1. C2H5N7O4 (P2_1/c): r²SCAN+D3(BJ) a 7.797 Å, cell length b 9.796 Å, volumetric mass density 1.924 g cm⁻³, mean NN distance 1.179 Å, angle β between the conventional lattice vectors a and c 91.49 deg, min. N–1NN distance 1.023 Å
2. HfNi2Si2 (I4/mmm): r2SCAN a 3.724 Å, unit-cell edge length c 9.621 Å, volumetric mass density 8.762 g cm⁻³, mean NN distance 2.371 Å
3. Pb7SnS6Se2 (P2/m), sulfur-site chlorine (next to 4 Pb and 2 Sn), substitution level 1/12: r2SCAN a 7.463 Å, cell length b 4.252 Å, unit-cell edge length c 14.19 Å, avg. dopant–NN distance (6 neighbors) 3.139 Å, atomic volume change ΔΩ/Ω0 1.895 %
4. La2AlLuO6 (Pm), +2% axial strain in the [001] direction: PBEsol a 5.818 Å, cell length b 3.827 Å, unit-cell edge length c 7.872 Å, volumetric mass density 5.841 g cm⁻³, mean NN distance 2.021 Å, min. O–1NN distance 1.770 Å
5. ordered Hg0.4Zn0.6S0.4Te0.6 (Imm2), -1% axial strain in the [100] direction: r2SCAN a 4.184 Å, cell length b 4.264 Å, unit-cell edge length c 30.41 Å, volumetric mass density 6.390 g cm⁻³, mean NN distance 2.551 Å, min. Te–1NN distance 2.614 Å
6. In3SnBi (P2_1/m): PBEsol a 4.845 Å, cell length b 4.878 Å, unit-cell edge length c 11.71 Å, volumetric mass density 8.220 g cm⁻³, mean NN distance 3.196 Å, angle β between the conventional lattice vectors a and c 101.2 deg
7. A15 Mo3Ge (Pm-3n), Y substituting for Mo, 1 in 24: r2SCAN a 4.964 Å, avg. dopant–NN distance (14 neighbors) 2.931 Å, atomic volume change ΔΩ/Ω0 1.820 %
8. Cd3In2GaP3Se3 (Cm), (010) biaxial strain, ε = -0.8%: HSE06 a 7.150 Å, cell length b 12.57 Å, unit-cell edge length c 7.308 Å, volumetric mass density 5.170 g cm⁻³, mean NN distance 2.499 Å, min. P–1NN distance 2.387 Å
9. Ni3Bi2Te2 (C2/m): r2SCAN a 12.46 Å, cell length b 4.051 Å, unit-cell edge length c 6.777 Å, volumetric mass density 9.643 g cm⁻³, mean NN distance 2.614 Å, angle β between the conventional lattice vectors a and c 121.2 deg
10. alpha-AgGaO2 (R-3m): PBE+D3 a 3.003 Å, unit-cell edge length c 18.688 Å [observed: a = 2.989, c = 18.534 Å (3-layer polytype, powder)]
11. Li2CrCl4 (C2/c): r2SCAN (remark: not the ground state) a 10.14 Å, cell length b 10.14 Å, unit-cell edge length c 7.422 Å
12. In5GaP4Sb2 (Cm): r2SCAN a 15.90 Å, cell length b 4.255 Å, unit-cell edge length c 10.18 Å, volumetric mass density 5.069 g cm⁻³, mean NN distance 2.546 Å, angle β between the conventional lattice vectors a and c 105.9 deg
13. MgCdZn6Se8 (P-4m2): r2SCAN a 8.143 Å, unit-cell edge length c 5.758 Å
14. HfVAu4 (P4/mmm): PBEsol a 3.465 Å, unit-cell edge length c 8.509 Å, volumetric mass density 16.53 g cm⁻³, mean NN distance 2.780 Å, shortest interatomic contact 2.729 Å
15. CaZnGa2Al (F222): r2SCAN a 5.869 Å, cell length b 5.875 Å, unit-cell edge length c 11.06 Å, volumetric mass density 4.734 g cm⁻³, mean NN distance 2.655 Å, Zn–neighbour distance averaged over the 8 closest atoms 2.758 Å
16. Hf2InC MAX phase (P6_3/mmc): BEEF-vdW a 3.327 Å, unit-cell edge length c 14.912 Å [observed: a = 3.3, c = 14.73 Å (MAX phase)]
17. ordered Sr2NBr0.5I0.5 (R-3m), nitrogen-site carbon, substitution level 1/8: r2SCAN a 4.004 Å, unit-cell edge length c 45.15 Å, avg. dopant–NN distance (6 neighbors) 2.719 Å, atomic volume change ΔΩ/Ω0 1.329 %
18. Zr2GaSb3 (P-4m2), Zn substituting for Ga, 1 in 4: r2SCAN a 3.933 Å, unit-cell edge length c 8.761 Å, avg. dopant–NN distance (8 neighbors) 2.902 Å, atomic volume change ΔΩ/Ω0 -0.033 %
19. KBaB5O9 (P2_1/c): HSE06 a 6.691 Å, cell length b 14.591 Å, unit-cell edge length c 8.587 Å, lattice angle β 104.53 deg
20. RbVP2S7 (C2): r2SCAN a 8.627 Å, cell length b 9.688 Å, unit-cell edge length c 6.608 Å
21. MgPdCuSi (F-43m): r2SCAN a 6.045 Å, volumetric mass density 6.686 g cm⁻³, mean NN distance 2.618 Å
22. Cu2Bi2ZrO4Se2 (I4/mmm): r²SCAN+D3(BJ) a 3.760 Å, unit-cell edge length c 23.63 Å, volumetric mass density 8.531 g cm⁻³, mean NN distance 2.345 Å
23. rutile WO2 (P42/mnm), S substituting for O, 12.5% S: r2SCAN (remark: doubtful: the cells may differ in a second way, such as a distortion that only some of them made, so their differences needn't come from the stated change) a 5.048 Å, unit-cell edge length c 2.811 Å
24. rock-salt NdN: vdW-DF2 a 5.265 Å [observed: a = 5.131 Å (NaCl type)]